{"compound": "trigonal ordered Sn₀.₅Si₀.₅C", "space_group": "P3m1", "method": "PBE", "lowest q = 0 optical phonon frequency ν_opt (minus sign if imaginary) [cm⁻¹]": 82.64}
{"compound": "Cd2SeTe", "space_group": "P3m1", "system": "+3% biaxial strain in the (0001) plane, other dimensions held", "method": "bond-order (force field)", "lowest q = 0 optical phonon frequency ν_opt (minus sign if imaginary) [cm⁻¹]": 56.40}
{"compound": "trigonal Al₃TiCo", "space_group": "P3m1", "method": "EAM (force field)", "lowest q = 0 optical phonon frequency ν_opt (minus sign if imaginary) [cm⁻¹]": 103.1}
{"compound": "half-Heusler zirconium nickel tin", "method": "PET-MAD-S 1.6 (machine-learned potential)", "lowest q = 0 optical phonon frequency ν_opt (minus sign if imaginary) [cm⁻¹]": 195.1, "lattice thermal conductivity at 300 K, averaged over x, y and z [W/m-K]": 14.28, "directionally averaged lattice thermal conductivity at 300 K without isotope scattering [W/m-K]": 15.19, "observed": "thermal conductivity 11.4 W/(m K) (295 K, quoted from Shen et al.)"}
{"compound": "beta-nickel monoaluminide", "system": "+3.6% [001] uniaxial strain, lateral dimensions fixed", "method": "MACE-MPA-0 (machine-learned potential)", "lowest q = 0 optical phonon frequency ν_opt (minus sign if imaginary) [cm⁻¹]": 249.6}
{"compound": "tetragonal AlGa₂NAs₂", "space_group": "I-4m2", "method": "PBEsol", "lowest q = 0 optical phonon frequency ν_opt (minus sign if imaginary) [cm⁻¹]": 70.84}
{"compound": "rutile GeO2", "space_group": "P42/mnm", "system": "-1.2% biaxial strain in the (001) plane", "method": "CHGNet 0.3.0 (machine-learned potential)", "lowest q = 0 optical phonon frequency ν_opt (minus sign if imaginary) [cm⁻¹]": 121.4}
{"compound": "cubic AlMoWCu", "space_group": "F-43m", "method": "PBEsol", "lowest q = 0 optical phonon frequency ν_opt (minus sign if imaginary) [cm⁻¹]": 165.5, "λe-ph": 0.427, "electron mean free path at 300 K [nm]": 5.639}
{"compound": "orthorhombic MoWNSi", "space_group": "Pmm2", "method": "SevenNet-0 (machine-learned potential)", "lowest q = 0 optical phonon frequency ν_opt (minus sign if imaginary) [cm⁻¹]": 86.07}
{"compound": "Ba2InSbO6", "space_group": "Fm-3m", "method": "PBEsol", "lowest q = 0 optical phonon frequency ν_opt (minus sign if imaginary) [cm⁻¹]": -67.99}
{"compound": "tetragonal Cu₂CdS₂", "space_group": "I4/mmm", "method": "PBEsol", "lowest q = 0 optical phonon frequency ν_opt (minus sign if imaginary) [cm⁻¹]": 13.91}
{"compound": "rhombohedral Ca₂NCl (calcium nitride chloride)", "space_group": "R-3m", "system": "using the Sr₂NCl cell parameters", "method": "vdW-DF2", "lowest q = 0 optical phonon frequency ν_opt (minus sign if imaginary) [cm⁻¹]": 56.04}
{"compound": "CaF2-type platinum dialuminide", "system": "(110)-plane biaxial strain: +4.5%", "method": "PBEsol", "lowest q = 0 optical phonon frequency ν_opt (minus sign if imaginary) [cm⁻¹]": 208.4}
{"compound": "cubic AlMoWTi", "space_group": "F-43m", "method": "SevenNet-l3i5 (machine-learned potential)", "lowest q = 0 optical phonon frequency ν_opt (minus sign if imaginary) [cm⁻¹]": 134.6}
{"compound": "L12 Cu₃Pd", "space_group": "Pm-3m", "system": "(001) biaxial strain, ε∥ = +1.6%, ε⊥ = 0", "method": "CHGNet 0.3.0 (machine-learned potential)", "lowest q = 0 optical phonon frequency ν_opt (minus sign if imaginary) [cm⁻¹]": 95.92}
{"compound": "rock-salt sodium bromide", "system": "[001] axis strained uniaxially by +1%", "method": "PBEsol", "lowest q = 0 optical phonon frequency ν_opt (minus sign if imaginary) [cm⁻¹]": 126.3}
{"compound": "tetragonal HfSiC₂", "space_group": "P-4m2", "method": "AM05", "lowest q = 0 optical phonon frequency ν_opt (minus sign if imaginary) [cm⁻¹]": 212.4}
{"compound": "alpha-molybdenum diboride", "space_group": "P6/mmm", "method": "PBEsol", "lowest q = 0 optical phonon frequency ν_opt (minus sign if imaginary) [cm⁻¹]": 296.3}
{"compound": "tetragonal Ni₂CaGe₂", "space_group": "I4/mmm", "method": "PBEsol", "lowest q = 0 optical phonon frequency ν_opt (minus sign if imaginary) [cm⁻¹]": 84.83}
{"compound": "hexagonal VIn₂CS", "space_group": "P-6m2", "method": "PET-OMat-S (machine-learned potential)", "lowest q = 0 optical phonon frequency ν_opt (minus sign if imaginary) [cm⁻¹]": 23.78}
{"compound": "tetragonal Sb₄N₅", "space_group": "I4/m", "method": "PET-OMAD-S (machine-learned potential)", "lowest q = 0 optical phonon frequency ν_opt (minus sign if imaginary) [cm⁻¹]": -197.8}
{"compound": "fluorite-type niobium dihydride", "system": "+2.4% [001] uniaxial strain, lateral dimensions fixed", "method": "PET-OMat-S (machine-learned potential)", "lowest q = 0 optical phonon frequency ν_opt (minus sign if imaginary) [cm⁻¹]": 1029}
{"compound": "α-lithium aluminum oxide", "space_group": "R-3m", "system": "[0001] axis strained uniaxially by -3%", "method": "PBEsol", "lowest q = 0 optical phonon frequency ν_opt (minus sign if imaginary) [cm⁻¹]": 285.9, "lattice thermal conductivity at 300 K, averaged over x, y and z [W/m-K]": 26.83, "in-plane (⊥ c) lattice thermal conductivity at 300 K [W/m-K]": 34.42, "κL along the c axis at 300 K [W/m-K]": 11.65, "directionally averaged lattice thermal conductivity at 300 K without isotope scattering [W/m-K]": 28.18, "observed": "unstrained LiAlO2 (P41212): thermal conductivity 13.5 W/(m K) (300 K, experimental value quoted from Ortiz et al.)"}
{"compound": "CaYGeH", "space_group": "P-6m2", "method": "PBEsol", "lowest q = 0 optical phonon frequency ν_opt (minus sign if imaginary) [cm⁻¹]": -53.32}